DFT results

compound & space group & system & method & remark & result & experiment \\
\hline
RuTi$_{2}$ & Cmcm & (010) slab, 6.6 Å thick layer & DFT-r2SCAN & - & average DOS within approximately ±0.2 eV of the Fermi level 1.360 states/eV per atom & - \\
PtZr$_{3}$ & Cmcm & - & optB86b-vdW & - & average DOS within approximately ±0.2 eV of the Fermi level 0.983 states/eV per atom & - \\
Al$_{4}$NiPt$_{2}$Ru & Cmmm & - & MS-B86bl & - & average DOS within approximately ±0.2 eV of the Fermi level 0.338 states/eV per atom & - \\
SnCdSSe & Pmm2 & at 8 GPa & DFT-r2SCAN & - & average DOS within approximately ±0.2 eV of the Fermi level 0.196 states/eV per atom & - \\
Ti6Y2N & P-3m1 & on the lattice of Ti6In2N & DFT-HSE06 & doubtful: the average over energy may be far from the value at the Fermi level itself, and can even change the other way & average DOS within approximately ±0.2 eV of the Fermi level 0.634 states/eV per atom & - \\
wolfram & Im$\bar{3}$m & +1% uniaxial strain parallel to [111] & optB86b-vdW & - & average DOS within approximately ±0.2 eV of the Fermi level 0.462 states/eV per atom; ⟨v$_{F}$⟩ 8.185 10⁵ m/s; Drude plasma energy ħω_p averaged over directions 7.698 eV; bare in-plane plasma frequency ω$_{p}$,ab 7.701 eV; Drude ħω_p (c-axis component) 7.692 eV; orientation-averaged ρλ product 8.138 10⁻¹⁶ Ω m² & W (Im-3m): product of resistivity and mean free path = 10.1 10⁻¹⁶ Ω m² (film, by Fuchs' model, Fuchs-Sondheimer fit of resistivity against thickness); unstrained W (Im-3m): plasma energy = 6.41 eV (Drude fit by eye to infrared optical constants), plasma energy = 6.4 eV \\
Ag$_{3}$Au$_{4}$La$_{2}$ & - & thin film exposing the (001) face, around 7 Å in thickness, indices relative to the ordered structure's axes, outermost Au exchanged for Zn & DFT-r2SCAN & - & average DOS within approximately ±0.2 eV of the Fermi level 0.889 states/eV per atom & - \\
TiRu3P2 & Pmc21 & (110) surface, 9.8 Å film & DFT-r2SCAN & - & average DOS within approximately ±0.2 eV of the Fermi level 0.533 states/eV per atom & - \\
Zr2C & P-3m1 & on the lattice of Ta2C & optB88-vdW & - & average DOS within approximately ±0.2 eV of the Fermi level 0.727 states/eV per atom; ⟨v$_{F}$⟩ 3.406 10⁵ m/s & - \\
vanadium monohydride & Cccm & - & SCAN & - & average DOS within approximately ±0.2 eV of the Fermi level 0.288 states/eV per atom; ⟨v$_{F}$⟩ 4.623 10⁵ m/s & - \\
dibismuth tetroxide & I4$_{1}$/amd & - & DFT-r2SCAN & - & average DOS within approximately ±0.2 eV of the Fermi level 0.240 states/eV per atom; G$_{H}$ 18.24 GPa; VRH-averaged elastic modulus E 51.95 GPa; relative energy E$_{rel}$ (reference: C2/c structure) 116.2 meV atom⁻¹; Poisson's ratio (Hill) 0.424 & - \\
AlGa$_{3}$N$_{2}$As$_{2}$ & R3m & - & DFT-PBEsol & - & average DOS within approximately ±0.2 eV of the Fermi level 0.144 states/eV per atom & - \\